DFT results

Within PET-OMAD-S (machine-learned potential), rock-salt BaO in Fm-3m is found to have a linear CTE α_avg (300 K) of 17.89 ppm/K, a Grüneisen constant γ at 300 K of 2.071, a heat capacity at constant pressure (300 K) of 48.74 J/(mol K) and a standard entropy at 298.15 K of 75.12 J/(mol K). In experiments on it, the linear thermal expansion coefficient is 12.8 10⁻⁶/K (NaCl type, mean coefficient on heating, labelled alpha-1000), the Grüneisen parameter is 1.631 (rock salt, 298 K), the heat capacity is 47.3 J/(mol K) (298.15 K) and the standard entropy is 70 J/(mol K) (298 K).
Within PBEsol, harmonic, AuScGe in F-43m (element: Au) is found to have a ratio of upper to lower edge frequency of the lowest phonon band gap (PBEsol, 1 if no gap) of 1.25, a zero-point vibrational energy calculated with PBEsol of 30.1 meV per atom, a harmonic lattice entropy at 298 K from PBEsol phonons of 104.4 J/(mol K), a phonon band centre of the Au sublattice (DFT-PBEsol) of 100 1/cm, a mean force constant of Au (PBEsol) of 149 N/m and a DFT-PBEsol per-axis ⟨u²⟩^(1/2) of Au at T = 0 K of 0.0324 angstrom.
AgTlSb2Te4 in R-3m (temperature: 600) was studied in PET-OMAD, anharmonic (SCPH), on a structure that the potential relaxed and DFT didn't, where its SCPH vibrational entropy S_vib at 600 K (MLIP) equals 548.0 J/(mol K), its onset temperature of phonon stability (SCPH, ML potential) equals 0.0 K and its degree of anharmonicity σ at 600 K from SCPH with a machine-learning interatomic potential, neglecting zero-point vibrations equals 0.49.
antifluorite Na2Se in Fm-3m was studied in PET-OMAD-S (machine-learned potential), where its lowest q = 0 optical phonon frequency ν_opt (minus sign if imaginary) equals 154.6 1/cm, its linear CTE α_avg (300 K) equals 31.55 ppm/K, its Grüneisen constant γ at 300 K equals 1.465, its heat capacity at constant pressure (300 K) equals 75.00 J/(mol K) and its standard entropy at 298.15 K equals 113.52 J/(mol K).
Within PBEsol, NbFeSb in F-43m is found to have a lowest q = 0 optical phonon frequency ν_opt (minus sign if imaginary) of 211.4 1/cm, a linear CTE α_avg (300 K) of 6.545 ppm/K, a Grüneisen constant γ at 300 K of 1.625, a heat capacity at constant pressure (300 K) of 69.12 J/(mol K) and a standard entropy at 298.15 K of 83.58 J/(mol K). When it is measured, the linear thermal expansion coefficient is 8 10⁻⁶/K (powder, 300 to 1073 K, high-temperature XRD in He).
Within PBEsol, rocksalt ZnO is found to have a linear CTE α_avg (300 K) of 13.78 ppm/K, a Grüneisen constant γ at 300 K of 2.111, a heat capacity at constant pressure (300 K) of 44.24 J/(mol K) and a standard entropy at 298.15 K of 48.10 J/(mol K). Experiment gives ZnO (Fm-3m) a linear thermal expansion coefficient of 15.9 10⁻⁶/K (nanostructure, 298 K, X-ray powder diffraction). Experiment gives ZnO (P63mc) a heat capacity of 40.38 J/(mol K) (300 K). Experiment gives ZnO (wurtzite, P63mc) a Grüneisen parameter of 0.801 (298 K, thermodynamic, from expansion, bulk modulus and heat capacity). Experiment gives ZnO (zincite, P63mc) a standard entropy of 43.64 J/(mol K) (298 K).
Within PET-OMAD-S (machine-learned potential), HfSnS4 in I-4 is found to have a lowest q = 0 optical phonon frequency ν_opt (minus sign if imaginary) of 69.23 1/cm, a linear CTE α_avg (300 K) of 27.53 ppm/K, a Grüneisen constant γ at 300 K of 0.642, a heat capacity at constant pressure (300 K) of 138.06 J/(mol K) and a standard entropy at 298.15 K of 217.86 J/(mol K).
RhPd in P4/mmm was studied in PBEsol, where its linear CTE α_avg (300 K) equals 9.123 ppm/K, its Grüneisen constant γ at 300 K equals 2.308, its heat capacity at constant pressure (300 K) equals 50.58 J/(mol K) and its standard entropy at 298.15 K equals 67.30 J/(mol K).
cubic BAs was studied in PBE, where its linear CTE α_avg (300 K) equals 4.310 ppm/K, its Grüneisen constant γ at 300 K equals 0.828, its heat capacity at constant pressure (300 K) equals 34.82 J/(mol K) and its standard entropy at 298.15 K equals 32.04 J/(mol K). Experiment gives BAs (F-43m) a linear thermal expansion coefficient of 3.85 10⁻⁶/K (cubic, X-ray diffraction), a Grüneisen parameter of 0.82 (295 K, from measured expansion), a heat capacity of 34 J/(mol K) (zincblende, 300 K) and a standard entropy of 31.5 J/(mol K) (298 K).
HgCdSe2 in P-4m2 was studied in PBEsol, where its Grüneisen constant γ at 300 K equals 0.318, its heat capacity at constant pressure (300 K) equals 96.76 J/(mol K) and its standard entropy at 298.15 K equals 186.72 J/(mol K).
Within PET-OMat, quasi-harmonic to first order, at constant pressure (on a structure that the potential relaxed and DFT didn't), AlThGeSi in Cmcm is found to have a MLIP-predicted specific heat at constant pressure at 300 K of 94.4 J/(mol K).
MnNa2TeO6 in R3 was studied in harmonic phonons (r2SCAN+U, with PBE+U's Born charges), where its ⟨ω_ph⟩ (r2SCAN+U) equals 383 1/cm, its highest r2SCAN+U phonon frequency equals 708 1/cm, its zero-point vibrational energy (ZPVE) calculated with r2SCAN+U equals 71.2 meV per atom and its vibrational heat capacity C_v at 298 K from r2SCAN+U harmonic phonons equals 185 J/(mol K).
VAs in P6_3/mmc was studied in PBEsol, where its standard entropy at 298.15 K equals 52.78 J/(mol K).
layered CoLiO2 in R-3m was studied in PET-OMAD-S (machine-learned potential), where its standard entropy at 298.15 K equals 53.08 J/(mol K). Measurements on it find a standard entropy of 52.44 J/(mol K) (298.15 K, adiabatic calorimetry).
K3BiF6 in R3 (temperature: 300) was studied in PET-OMAD, anharmonic (SCPH), at 300 K (on a structure that the potential relaxed and DFT didn't), where its V(300 K) from SCPH with an ML potential equals 20.35 Å³ per atom and its SCPH vibrational entropy S_vib at 300 K (MLIP) equals 354 J/(mol K).
ZrMoGe in Pnma (element: Ge) was studied in PBEsol, harmonic, where its ratio of upper to lower edge frequency of the lowest phonon band gap (PBEsol, 1 if no gap) equals 1, its zero-point vibrational energy calculated with PBEsol equals 35.7 meV per atom, its harmonic lattice entropy at 298 K from PBEsol phonons equals 87.3 J/(mol K), its phonon band centre of the Ge sublattice (DFT-PBEsol) equals 210 1/cm, its mean force constant of Ge (PBEsol) equals 206 N/m and its DFT-PBEsol per-axis ⟨u²⟩^(1/2) of Ge at T = 0 K equals 0.0356 angstrom.
Within r2SCAN+U, harmonic, CrLi2O3 in Immm is found to have an upper limit over lower limit of the lowest-frequency gap in the r2SCAN+U phonon spectrum (set to 1 without a gap) of 1, a zero-point vibrational energy (ZPVE) calculated with r2SCAN+U of 73.7 meV per atom and a vibrational entropy at 298 K (r2SCAN+U) of 87.0 J/(mol K).
zinc-blende InSb in F-43m was studied in PET-OMAD-S (machine-learned potential), where its linear CTE α_avg (300 K) equals 0.301 ppm/K, its Grüneisen constant γ at 300 K equals 0.036, its heat capacity at constant pressure (300 K) equals 48.34 J/(mol K) and its standard entropy at 298.15 K equals 87.60 J/(mol K). When it is measured, the linear thermal expansion coefficient is 5 10⁻⁶/K (zincblende, 293 K), the Grüneisen parameter is 0.8, the heat capacity is 49.6 J/(mol K) (300 K, listed as cv) and the standard entropy is 86.2 J/(mol K) (298.15 K, evaluated compilation).
Within PET-OMAD-S (machine-learned potential), WNb in Pm-3m is found to have a linear CTE α_avg (300 K) of 6.353 ppm/K, a Grüneisen constant γ at 300 K of 1.739, a heat capacity at constant pressure (300 K) of 47.70 J/(mol K) and a standard entropy at 298.15 K of 66.86 J/(mol K).
Al3La2Ge4 in Cmce was studied in PBEsol, quasi-harmonic to first order, at constant pressure, with the electrons' part, if any, where its heat capacity at constant pressure at 300 K by PBEsol equals 219.6 J/(mol K).
famatinite-type Cu3SbSe4 was studied in PBEsol, harmonic, where its highest phonon frequency calculated with PBEsol equals 214 1/cm, its PBEsol frequency of the most unstable phonon mode (negative, or 0 if no mode is unstable) equals 0 1/cm, its lowest ω_opt(Γ) (PBEsol, negative if imaginary) equals 58 1/cm, its isochoric heat capacity at T = 298 K from harmonic lattice dynamics (DFT-PBEsol) equals 191.2 J/(mol K), its phonon band centre of the Cu sublattice (DFT-PBEsol) equals 133 1/cm and its DFT-PBEsol per-axis ⟨u²⟩^(1/2) of Cu at T = 298 K equals 0.131 angstrom. When it is measured, the heat capacity is 201 J/(mol K) (298 K).
Within PBEsol, AlH3 in R-3c is found to have a lowest q = 0 optical phonon frequency ν_opt (minus sign if imaginary) of 286.3 1/cm, a linear CTE α_avg (300 K) of 8.964 ppm/K, a basal-plane linear expansion coefficient α_⊥ at 300 K of 11.54 ppm/K, a CTE ∥ c at 300 K of 3.815 ppm/K, a Grüneisen constant γ at 300 K of 0.461 and a heat capacity at constant pressure (300 K) of 40.24 J/(mol K). In the lab, AlH3 (R-3c) shows a heat capacity of 40.2 J/(mol K) (single crystal, 298 K).
Sn5BeIr6B in P-62m was studied in PBEsol, harmonic, at constant volume, where its isochoric heat capacity at T = 298 K from harmonic lattice dynamics (DFT-PBEsol) equals 292 J/(mol K).
KOH·2H2O in P4mm was studied in PET-MAD, harmonic (on a structure that the potential relaxed and DFT didn't), where its upper-to-lower edge frequency ratio of the lowest phonon band gap (machine-learning potential, 1 if no gap) equals 1.22, its zero-point energy from a machine-learned potential equals 194.5 meV per atom, its vibrational entropy at 298 K from a machine-learning potential equals 148.5 J/(mol K) and its harmonic phonon heat capacity at 298 K calculated with a machine-learned potential equals 115.2 J/(mol K). Experiment gives KOH(H2O)2 (phase not stated) a standard entropy of 36 cal/(mol K) (298.15 K).
cubic NiLaO3 (j: 0.3, double counting: following, kelvin: 600) was studied in PBEsol+DMFT at 600 K with J = 0.3 eV, paramagnetic, where its energy gap from paramagnetic DMFT equals 0.0 eV, its m*/m_band (DMFT) equals 1.7, its γ_DMFT per f.u. equals 5.1 mJ/(mol K²), its largest long-lived local moment of the paramagnet along a single axis from dynamical mean-field theory equals 0.3 Bohr magnetons and its largest DMFT instantaneous on-site magnetic moment (z component) equals 1.17 Bohr magnetons. Experiment gives NiLaO3 (R-3c) a band gap of 0 eV (a metal, no gap) and a Sommerfeld coefficient of 11.7 mJ/(mol K²) (on a single crystal).
NaBF4 in P6_222 was studied in a learned potential, quasi-harmonic to first order, at constant pressure, on a structure that the potential relaxed and DFT didn't, where its MLIP-predicted specific heat at constant pressure at 300 K equals 111.0 J/(mol K). As measured, NaBF4 (Cmcm) has a heat capacity of 120.3 J/(mol K) (298 K).
Within PET-OMAD-S (machine-learned potential), ZrHf2B6 in R-3m is found to have a linear CTE α_avg (300 K) of 4.917 ppm/K, a Grüneisen constant γ at 300 K of 1.190, a heat capacity at constant pressure (300 K) of 151.20 J/(mol K) and a standard entropy at 298.15 K of 129.42 J/(mol K).
InNaSe2 in R-3m was studied in PET-OMAD-S (machine-learned potential), where its lowest q = 0 optical phonon frequency ν_opt (minus sign if imaginary) equals 92.90 1/cm, its linear CTE α_avg (300 K) equals 19.01 ppm/K, its basal-plane linear expansion coefficient α_⊥ at 300 K equals 18.74 ppm/K, its CTE ∥ c at 300 K equals 19.55 ppm/K, its Grüneisen constant γ at 300 K equals 1.334 and its heat capacity at constant pressure (300 K) equals 98.88 J/(mol K).
Within PBEsol, PbMg8Ge3 in Pm-3m is found to have a linear CTE α_avg (300 K) of 16.17 ppm/K, a Grüneisen constant γ at 300 K of 1.404, a heat capacity at constant pressure (300 K) of 285.4 J/(mol K) and a standard entropy at 298.15 K of 383.4 J/(mol K).
2H-SiC in P63mc (at 6 GPa) was studied in PBEsol, where its standard entropy at 298.15 K equals 16.780 J/(mol K). In the lab, SiC (phase not stated) at ambient pressure shows a standard entropy of 16.6 J/(mol K) (298 K).
rutile SnO2 (at 1.5 gigapascals) was studied in PBEsol, where its lowest q = 0 optical phonon frequency ν_opt (minus sign if imaginary) equals 96.58 1/cm, its linear CTE α_avg (300 K) equals 3.114 ppm/K, its basal-plane linear expansion coefficient α_⊥ at 300 K equals 2.700 ppm/K, its CTE ∥ c at 300 K equals 3.942 ppm/K, its Grüneisen constant γ at 300 K equals 0.708 and its heat capacity at constant pressure (300 K) equals 56.31 J/(mol K). In the lab, SnO2 (P42/mnm) at ambient pressure shows a linear thermal expansion coefficient of 4 10⁻⁶/K (in the basal plane, 295 K), a Grüneisen parameter of 0.88 and a heat capacity of 53.2 J/(mol K) (298.15 K). In the lab, SnO2 (cassiterite, P42/mnm) at ambient pressure shows a linear thermal expansion coefficient of 3.9 10⁻⁶/K (along c, 313 K). In the lab, SnO2 (tetragonal, P42/mnm) at ambient pressure shows a linear thermal expansion coefficient of 4 10⁻⁶/K.
MgCaSi2O6 in R-3 was studied in PET-OMAD-S (machine-learned potential), where its lowest q = 0 optical phonon frequency ν_opt (minus sign if imaginary) equals 174.3 1/cm, its linear CTE α_avg (300 K) equals 12.27 ppm/K, its basal-plane linear expansion coefficient α_⊥ at 300 K equals 8.586 ppm/K, its CTE ∥ c at 300 K equals 19.65 ppm/K, its Grüneisen constant γ at 300 K equals 2.012 and its heat capacity at constant pressure (300 K) equals 168.7 J/(mol K). In experiments on MgCaSi2O6 (C2/c), the linear thermal expansion coefficient is 7.2 10⁻⁶/K (300 K, powder X-ray diffraction), the linear thermal expansion coefficient is 11.1 10⁻⁶/K (single crystal, 297 to 1273 K, high-temperature single-crystal X-ray diffraction) and the linear thermal expansion coefficient is 6.46 10⁻⁶/K (single crystal, along c, 297 to 1273 K, high-temperature single-crystal X-ray diffraction). In experiments on MgCaSi2O6 (diopside, C2/c), the heat capacity is 166.5 J/(mol K) (298 K). In experiments on MgCaSi2O6 (diopside, C2/c), the Grüneisen parameter is 0.898 (298 K, from measured expansion, bulk modulus and heat capacity).